Computed values

Q: What does r²SCAN give for Magnéli phase V5O9 in P-1?
A: The volume is 10.0 Å³/atom.
Experiment gives it a volume of 9.99 Å³/atom (diffraction).

Q: What does r²SCAN give for the (103) surface of Ca3La12Ni5N15 in P2?
A: The surface energy is 0.69 J/m2.

Task: estimate the r²SCAN result for potassium silver indium fluoride (K₂AgInF₆) in R3̄.
Answer: field gradient Vzz (K) 1.66 ×10²¹ V/m², field gradient's asymmetry (K) 0.00, quadrupole coupling size (K) 2.41 MHz, highest NQR line (K) 1.21 MHz, field gradient Vzz (Ag) 3.93 ×10²¹ V/m² and field gradient's asymmetry (Ag) 0.00

Q: What does r2SCAN+rVV10 give for barium lead selenide (BaPbSe₂) in I4₁/amd?
A: The volume is 32.6 Å³/atom.

Task: estimate the r²SCAN result for a (103) slab of scandium titanium nitride (ScTi₂N₂) in Immm (remark: on (103), next to Sc and Ti).
Answer: energy of H2's fragments side by side in r2SCAN -1.82 eV

Q: What does r2SCAN+rVV10 give for CaZnBi intermetallic in C2/m?
A: The plasma frequency is 0.29 eV, the rms Fermi velocity is 2.09 ×10⁵ m/s, the lowest plasma frequency is 0.23 eV and the highest plasma frequency is 0.33 eV.

Task: estimate the r²SCAN result for SrPdPtGa₅ intermetallic in Imm2.
Answer: absorption of a small sphere in water (400 to 700 nm) 18 μm²/μm³ and absorption of a small sphere in water (700 to 1350 nm) 3.8 μm²/μm³

Task: estimate the r²SCAN result for tin tantalum oxide (Sn₂Ta₂O₇) in Fd3̄m.
Answer: electron density of states mass 1.9 m_e, effective density of conduction states at 300 K 6.8e+19 per cm³, distance to the next conduction band 0.00 eV, hole mass 6.7 m_e, hole density of states mass 14 m_e and effective density of valence states at 300 K 1.3e+21 per cm³

Task: estimate the r²SCAN result for Sc5ZnAl4 in P4/mmm.
Answer: computed band gap 0.00 eV

Q: What does r²SCAN give for Nb2V5MnSiB4 in Imm2?
A: The bulk modulus is 192 GPa.

Q: What does HSE give for calcium neodymium iron oxide (Ca₂NdFeO₆) in Pc (remark: 4f levels left out)?
A: The computed least direct gap is 2.78 eV.

Task: estimate the r2SCAN+SOC result for Fe₂RhAu intermetallic in I4/mmm.
Answer: magnetic anisotropy constant 1.23 MJ/m³, magnetic anisotropy energy 0.21 meV per magnetic atom, magnetic anisotropy field 2.1 T, magnetic hardness parameter 0.84, bound on the energy product 440 kJ/m³ and spin magnetisation 1.49 T

Task: estimate the r²SCAN result for V₈Pt intermetallic in I4/mmm.
Answer: shear modulus 65.2 GPa, Young's modulus 177 GPa, Poisson ratio 0.36, density 8.31 g/cm³, hydrostatic bulk modulus 212 GPa and universal anisotropy index 0.18

Q: What does r²SCAN give for strontium manganese nitride (SrMnN₂) in Cmce?
A: The energy above hull is 36 meV/atom, the cohesive energy is 4.45 eV/atom and the density is 4.95 g/cm³.

Task: estimate the r2SCAN with HSE06 band edges result for HfSi2 on Si(110).
Answer: electron barrier 0.486 eV and hole barrier 0.633 eV
In the lab, HfSi2 on Si shows a Schottky barrier for electrons of 0.54 eV (n-type Si).

Q: What does MS2 give for ferroelectric LiNbO₃?
A: The energy of formation is -2.64 eV/atom.
Experimentally, LiNbO3 (R3c) has a formation enthalpy of -1365.2 kJ/mol, or -2.8299 eV/atom (hexagonal, 298 K).